With r2SCAN, we obtain for a (0001)-oriented surface of V₂Pt₂C in P3̄m1 a surface energy σ of 1.2 J m-2.
Calculations on a GaSb (110)/OsAl₂ (101) stack, coincidence cell 2 with r²SCAN+rVV10 with HSE06 band edges yield a valence band step from OsAl₂ to GaSb of -0.220 eV and a conduction band step from OsAl₂ to GaSb of -0.640 eV.
With EAM (force field), we obtain for Ti₂TaMoCu₂ in P4mm an elastic constant C44 of 77.67 GPa, a Poisson's ratio (Hill) of 0.317, an isotropic aggregate V_P of 4.677 km/s, a speed of sound (shear waves, polycrystal) of 2.419 km/s and a Debye temperature Θ_D from the average sound velocity of 322.5 K.
Calculations on pyrite-type SiAs₂ with rVV10 yield a formation enthalpy of 0.1 eV/atom. In experiments on SiAs2 (Pbam), the formation enthalpy is -11.1 kJ/mol (298 K, direct synthesis drop calorimetry).
With r2SCAN, we obtain for NbAu₂ in I4/mmm (remark: metallic, and in good metals electrons carry most of the heat) a Pugh ratio (K/G) of 3.52, a compressional wave velocity of 3.91 km/s, a transverse acoustic velocity of 1.78 km/s, a Debye-averaged speed of sound of 2.00 km/s, a Debye characteristic temperature of 230 K and a minimum lattice contribution to the thermal conductivity of 0.62 W/m·K.
Calculations on Co₃Pt₂PdNi₂ in Pmmm with EAM (force field) yield a bulk modulus B of 203 GPa.
Calculations on Li₆Mg₃Zn in P2₁/m with r2SCAN yield a NN Li–Zn separation of 2.70 Å, a shortest Li–Li distance of 2.81 Å and a NN Li–Mg separation of 2.85 Å.
Calculations on Li₅V₇O₁₂ in P1 with r²SCAN+U yield a ΔE_hull of 5 meV/atom and a volumetric mass density of 4.52 g cm⁻³.
Calculations on LaPdSn₃ in I4mm with r2SCAN yield a ρλ along the worst axis of 57.3 ×10⁻¹⁶ Ω m².
Calculations on LaAuSb₂ in P4/nmm with HSE06 + SOC yield an undoped Seebeck coefficient at 900 K in the density-of-states scattering model of -60 uV/K.
Calculations on AgCuHgGeTe₄ in P1 with PBEsol yield an atomic volume of 30 A^3/atom.
With PBEsol, we obtain for LiBSe2 in I-42d a bulk modulus B of 58 GPa.
Calculations on Pb₂CuCl₆ in P2₁/c with r²SCAN+U+rVV10 yield an atomic volume of 24 A^3/atom.
Calculations on Ga₅PAs₄ in I4̄ with HISS yield an elastic constant C13 of 56.89 GPa, an elastic constant C33 of 135.0 GPa, an elastic constant C44 of 69.07 GPa, a Poisson's ratio (Hill) of 0.229, a Vickers hardness H_V from an empirical formula of 8.297 GPa and an isotropic aggregate V_P of 5.509 km/s.
With r2SCAN, we obtain for WRh₅ in Cmcm a volumetric mass density of 13.85 g cm⁻³, a decomposition energy ΔE_d (compound minus competing phases) of 18 meV/atom, a cohesive energy (E_coh) of 6.05 eV/atom and a total density of states (TDOS) at E_F of 0.99 per eV per atom.
Calculations on positive charge carriers (holes) in Sb₄Se₃S₃ in P2₁/m with HSE06 + SOC yield a highest power factor normalised by the relaxation time at 300 K of 6.5 ×10¹⁰ W/(m K² s), a highest power factor normalised by the relaxation time at 600 K of 15 ×10¹⁰ W/(m K² s) and a highest power factor normalised by the relaxation time at 900 K of 26 ×10¹⁰ W/(m K² s).
With r²SCAN+rVV10, we obtain for NiPSe3 in C2/m (at 600 K) a 50% thermal conductivity accumulation frequency of 47 cm⁻¹ and a 90% thermal conductivity accumulation frequency of 95 cm⁻¹.
Calculations on Cu₂Fe₃P₆TeO₂₄ in P1 with r²SCAN+U yield an absolute difference between majority- and minority-spin VBM energies of 0.06 eV and a conduction band edge splitting ΔE_c between spin channels of 0.47 eV.
With LDA, we obtain for ZrPdGe₂ in P4/nmm an atomic volume of 16 A^3/atom.
Calculations on Ti2ReZn in P4/mmm with r2SCAN yield a volume-specific absorption cross-section σ_abs/V of a small sphere in H₂O (400–700 nm) of 8.2 μm²/μm³ and a volume-specific absorption cross-section σ_abs/V of a small sphere in H₂O (700–1350 nm) of 4.5 μm²/μm³.
Calculations on SrCuBr₄ in I4/mcm with PBEsol+SOC yield a net spin moment of 0.1 μB/atom.
Calculations on NaBa₄CuO₄(CO₃)₂ in I4̄2m with r2SCAN yield an EFG tensor eigenvalue V_zz for C of 3.08 ×10²¹ V/m² and a quadrupole asymmetry parameter for carbon of 0.10.
With isotropic Eliashberg theory in r²SCAN, we obtain for TiNb₄O₅ in P4/mmm (spin-orbit: if heavy) a superconducting critical temperature T_c (isotropic Migdal–Eliashberg, r2SCAN, with any spin–orbit coupling correction) of 2.3 K.
Calculations on CrP₂Se₆ in R3 with r2SCAN yield a volumetric mass density of 4.19 g cm⁻³, a decomposition energy ΔE_d (compound minus competing phases) of 24 meV/atom, a cohesive energy (E_coh) of 3.11 eV/atom and a total density of states (TDOS) at E_F of 0.38 per eV per atom.